According to r2SCAN, a randomly mixed alloy of ScNi0.5Pd1.5Sn (Fm-3m) has a formation energy of -0.79 eV/atom.
At the r2SCAN level, Pd3ScS4 (Pm-3n) shows a formation energy of -0.87 eV/atom.
According to r2SCAN, La2Pd3ZnSi4 (P-4m2) has a formation energy of -0.86 eV/atom.
At the TM level, Al5NAs4 (Imm2) (remark: doubtful: it includes the strain energy of another functional's geometry) shows a formation energy of -0.45 eV/atom.
According to r2SCAN, Cu2Ga2Sn (P-3m1) has a formation energy of 0.08 eV/atom.
At the r2SCAN level, Ac2PuH8 (Immm) shows a formation energy of -0.63 eV/atom.
At the r2SCAN level, K2O2 (Cmce) shows a formation energy of -1.18 eV/atom. When it is measured, the formation enthalpy is -494.1 kJ/mol (298.15 K).
According to r²SCAN+U, Cs4Ni3O6 (P-1) has a formation energy of -1.28 eV/atom.
At the PET-MAD-S 1.6 (machine-learned potential) level, ordered ZrTiSi0.25Ge0.75 (I4mm) shows a formation energy of -0.81 eV/atom.
According to r²SCAN+U, CoRuO2(BO3) (P21/c) has a formation energy of -1.67 eV/atom.
According to r2SCAN, Y2Ru5SnB2 (P4/mbm) has a formation energy of -0.49 eV/atom.
According to r2SCAN, Hf2Ni2Al (P4/mbm) has a formation energy of -0.59 eV/atom.
According to r2SCAN, Sc4Tc3Ni (Im-3m) has a formation energy of -0.15 eV/atom.
According to r²SCAN+rVV10, MgAlC (R-3m) has a formation energy of -0.08 eV/atom.
At the r2SCAN level, AlCoCuNi (Pmmm) shows a formation energy of -0.22 eV/atom.
At the r2SCAN level, BaEuCu2Te2F2 (P4mm) shows a formation energy of -2.09 eV/atom.
At the BEEF-vdW level, titanite-type CaSi2O5 (C2/c) shows a formation energy of -2.85 eV/atom. Experiment gives CaSi2O5 (P-1) a formation enthalpy of -2483 kJ/mol, or -3.217 eV per atom (by high-temperature oxide melt calorimetry).
At the r2SCAN level, SrPdAu2 (R-3m) shows a formation energy of -0.63 eV/atom.
At the WC level, CoNi2Al3 (P4/mmm) (remark: doubtful: it includes the strain energy of another functional's geometry) shows a formation energy of -0.64 eV/atom.
According to BEEF-vdW, with its ensemble's spread, TeCl4 (C2/c) has a formation energy of -0.76 eV/atom. In experiments on TeCl4 (C2/c), the formation enthalpy is -77.2 kcal/mol (298 K).
At the r2SCAN level, V3Ru4Ge (R-3m) shows a formation energy of -0.37 eV/atom.
At the HSE06 level, ordered Ga0.5Al0.5Se (I4/mcm) shows a formation energy of -0.71 eV/atom.
At the PBEsol level, Ru4FeAl5 (P4/mmm) shows a formation energy of -0.57 eV/atom.
At the SCAN level, YNiAlGa (Cmc21) (remark: doubtful: it includes the strain energy of another functional's geometry) shows a formation energy of -0.76 eV/atom.
According to r2SCAN, Sn3Ge2Si (P3m1) has a formation energy of 0.07 eV/atom.
At the r2SCAN level, Au2Zn5 (C2/c) shows a formation energy of -0.16 eV/atom.
According to r2SCAN, PbMg4S3Se2 (Imm2) has a formation energy of -1.33 eV/atom.
According to PBEsol, WPt4 (I4/m) has a formation energy of -0.28 eV/atom.
At the r2SCAN level, TbB3O6 (Ibam) shows a formation energy of -2.98 eV/atom.
According to HSE06, CoPd4Ni2Cu (P4mm) (remark: doubtful: it includes the strain energy of another functional's geometry) has a formation energy of -0.21 eV/atom.
At the PET-MAD-S 1.6 (machine-learned potential) level, Al7PAs6 (R3m) shows a formation energy of -0.63 eV/atom.
At the r²SCAN0 level, CoFe2O4 (Imma) shows a formation energy of -2.02 eV/atom. Experiment gives CoFe2O4 (Fd-3m) a formation enthalpy of -1087.4 kJ/mol (298 K).